First-principles data

AlCuFe (P4/nmm, #129), spins up-up-down-down by DFT-HSE06 => total magnetic moment per atom 0.00 μB per atom
Br<sub>3</sub>ClCuRb<sub>2</sub> (Immm, #71) by r²SCAN+rVV10 => total magnetic moment per atom 0.12 μB per atom
TaWO5 (C2/c) by r²SCAN+U => total magnetic moment per atom 0.00 μB per atom
SrPb4Te5 (Immm) by r²SCAN+rVV10 => total magnetic moment per atom 0.00 μB per atom
As<sub>2</sub>CeGdO<sub>2</sub>Zn<sub>2</sub> (P4mm, #99) by DFT-r2SCAN => total magnetic moment per atom 0.75 μB per atom
PbHgHf2N (P3m1, no. 156) by DFT-r2SCAN => total magnetic moment per atom 0.00 μB per atom
Ag<sub>2</sub>Al<sub>2</sub>Cu<sub>2</sub>MnZn (P4mm, #99), 1 + 1 superlattice by DFT-PBEsol => total magnetic moment per atom 0.44 μB per atom
GeMg<sub>2</sub>O<sub>24</sub>S<sub>6</sub>Sn (R3, #146) by r²SCANh => total magnetic moment per atom 0.00 μB per atom
CuGaMnSe<sub>3</sub> (Cm, #8) by r²SCAN+rVV10 => total magnetic moment per atom 0.00 μB per atom
AlVZr (Amm2, #38) by DFT-r2SCAN => total magnetic moment per atom 0.00 μB per atom
MgSn<sub>4</sub>V (I4/mcm, #140) by DFT-r2SCAN => total magnetic moment per atom 0.45 μB per atom
Fe<sub>5</sub>Pt<sub>4</sub> (I4/mmm, #139) by DFT-r2SCAN => total magnetic moment per atom 1.88 μB per atom
La<sub>4</sub>SbSn<sub>2</sub> (I-42d, #122) by DFT-r2SCAN => total magnetic moment per atom 0.10 μB per atom
O (P4<sub>2</sub>/mnm, #136), at 6 GPa by r²SCAN+D3(BJ) => total magnetic moment per atom 1.00 μB per atom
O<sub>5</sub>Ta<sub>2</sub> (P6/mmm, #191) by DFT-HSE06 => total magnetic moment per atom 0.00 μB per atom
Gd5Pt3 (P63/mcm) by DFT-r2SCAN => total magnetic moment per atom 4.75 μB per atom
BCo<sub>2</sub> (I4/mcm, #140) by optB86b-vdW => total magnetic moment per atom 0.65 μB per atom; vs experiment: saturation moment per atom 0.5222 μB (single crystal, easy-axis spontaneous magnetization from Arrott-Belov plots)
B<sub>12</sub>Ru<sub>5</sub>Tc (P-62m, #189) by DFT-PBEsol => total magnetic moment per atom 0.00 μB per atom
B<sub>8</sub>Cr<sub>3</sub>V<sub>3</sub> (Pmm2, #25) by DFT-r2SCAN => total magnetic moment per atom 0.00 μB per atom
KTaW5S12 (Pm) by r²SCAN+rVV10 => total magnetic moment per atom 0.00 μB per atom
neptunocene (C<sub>16</sub>H<sub>16</sub>Np) by r²SCAN+rVV10 => total magnetic moment per atom 0.09 μB per atom
Co<sub>15</sub>Cu<sub>2</sub>Y<sub>2</sub> (R-3m, #166) by DFT-r2SCAN => total magnetic moment per atom 1.33 μB per atom
Ga<sub>2</sub>GeO<sub>5</sub> (Pnnm, #58) by r²SCAN+rVV10 => total magnetic moment per atom 0.00 μB per atom
C4H12Cl2CoN20 (P4nc) by r²SCAN+rVV10 => total magnetic moment per atom 0.00 μB per atom
MnW<sub>5</sub> (Cmmm, #65) by DFT-r2SCAN => total magnetic moment per atom 0.35 μB per atom
Cl<sub>8</sub>K<sub>6</sub>Ni (Fm-3m, #225) by r²SCAN+U+rVV10 => total magnetic moment per atom 0.13 μB per atom
CaCoGe<sub>2</sub>Ni (P4<sub>2</sub>/mmc, #131) by DFT-PBEsol => total magnetic moment per atom 0.13 μB per atom
La3MgIn (Cmcm) by DFT-r2SCAN => total magnetic moment per atom 0.00 μB per atom
CaFe<sub>4</sub>Sb<sub>12</sub> skutterudite by PBE+D3 => total magnetic moment per atom 0.12 μB per atom
GdPdZn (P-62m) by DFT-r2SCAN => total magnetic moment per atom 0.00 μB per atom
Ga<sub>2</sub>O<sub>4</sub>Sr (P2<sub>1</sub>, #4) by DFT-r2SCAN => total magnetic moment per atom 0.00 μB per atom
FeSi (P6<sub>3</sub>/mmc, #194), started as NiAs type by DFT-HSE06 (remark: doubtful) => total magnetic moment per atom 1.01 μB per atom; vs experiment: FeSi (phase not stated): saturation moment per atom 0.1 μB (5 K, disordered alloy, per Fe atom, magnetisation measurements)